Calculated properties

Na3SbO3 (I-43m) by PBE -> volume 15.9 Å³ per atom
CaLi2GeO4 (I-42m), biaxial ε∥ = +1.5%, (001) plane by rigid-ion Morse (force field) -> volume 11.1 Å³ per atom [experimental value: unstrained CaLi2GeO4 (I-42m): volume = 10.89 Å³/atom (diffraction)]
ordered Mg2Si0.25Ge0.75 (Pm-3m) by LDA -> volume 20.8 Å³ per atom
ScLi3Br6 (C2/m) by r2SCAN -> volume 25.1 Å³ per atom
NbAgS2 (P63/mmc) by r2SCAN+rVV10 -> volume 17.3 Å³ per atom
VWC2 (P-6m2) by PET-OMAD-S (machine-learned potential) -> volume 11.2 Å³ per atom
In2PtMg2 (Pn-3m) by PBE -> volume 24.8 Å³ per atom
face-centered cubic Al, pressurized to 5 GPa by r2SCAN -> volume 15.2 Å³ per atom [experimental value: Al (Fm-3m) at ambient pressure: volume = 16.60 Å³/atom (diffraction)]
tetragonal GeO2, biaxial ε∥ = -1.5%, (001) plane by MACE-MPA-0 (machine-learned potential) -> volume 9.5 Å³ per atom [experimental value: unstrained GeO2 (P42/mnm): volume = 9.20 Å³/atom (diffraction)]
ErTeI (Pmmn) by vdW-DF-cx -> volume 36.2 Å³ per atom
MnCl2 (P42/nmc) by r2SCAN+U -> volume 27.2 Å³ per atom
K8Te3Se (Pm-3m) by PET-OMAD-S (machine-learned potential) -> volume 42.2 Å³ per atom
HgBr2 (C2/m) by r2SCAN+D4 -> volume 32.9 Å³ per atom [experimental value: HgBr2 (Cmc21): volume = 32.73 Å³/atom (diffraction)]
Ag3Pt (P2/m) by MACE-MPA-0 (machine-learned potential) -> volume 17.4 Å³ per atom
YSi2 (P6/mmm) by MS2 -> volume 18.8 Å³ per atom [experimental value: volume = 17.53 Å³/atom (diffraction)]
Ti2O3F (C2/m) by r2SCAN+rVV10 -> volume 11.2 Å³ per atom
ordered Mg0.5Zn0.5Te (P3m1) by LDA -> volume 29.4 Å³ per atom
ZrHf2C2N (P-3m1) by PBEsol -> volume 12.1 Å³ per atom
Sn4OsAs4 (P1) by r2SCAN -> volume 24.3 Å³ per atom
ZnBeTe2 (I-42d) by HSE06 -> volume 25.4 Å³ per atom
AlMnPt2 (I4/mmm) by r2SCAN -> volume 14.5 Å³ per atom
Rh2Fe3Ge (P-3m1) by r2SCAN+rVV10 -> volume 12.9 Å³ per atom
BaSrHf2O6 (I-42m) by r2SCAN -> volume 14.1 Å³ per atom
rhombohedral SbI3 (R-3) by r2SCAN+rVV10 -> volume 41.1 Å³ per atom [experimental value: volume = 42.20 Å³/atom (diffraction)]
RuCeB2 (Pnma) by r2SCAN -> volume 12.8 Å³ per atom
CaC2-III (C2/m) by r2SCAN -> volume 16.1 Å³ per atom [experimental value: CaC2 (P-1): volume = 16.32 Å³/atom (diffraction)]
L12 ZrPt3 (Pm-3m) by r2SCAN -> volume 16.3 Å³ per atom [experimental value: volume = 15.88 Å³/atom (diffraction)]
Ba2PtIrN2 (P42/mmc) by r2SCAN -> volume 20.9 Å³ per atom
VCu2KS4 (Ama2) by r2SCAN+rVV10 -> volume 21.4 Å³ per atom
B1 CaS, pressurized to 2 GPa by PBE+D3 -> volume 22.0 Å³ per atom [experimental value: CaS (Fm-3m) at ambient pressure: volume = 23.03 Å³/atom (diffraction)]
ordered Mg0.5Zn0.5O (I41/amd) by r2SCAN -> volume 9.5 Å³ per atom
Li3C (C2/m) by r2SCAN -> volume 14.7 Å³ per atom